First-principles data

At the r2SCAN meta-GGA level, silver sulphite (#14) shows an a-axis lattice constant of 4.589 Å, a b lattice parameter of 7.991 Å, a unit-cell edge length c of 10.28 Å, a crystal density of 5.619 g/cc, an average nearest-neighbor distance of 1.792 Å and a conventional unit cell angle β of 111.9 °. When it is measured, a = 4.651, b = 7.891, c = 11.173 Å (diffraction, on the paper's own axes) and the density is 5.4 g/cm³.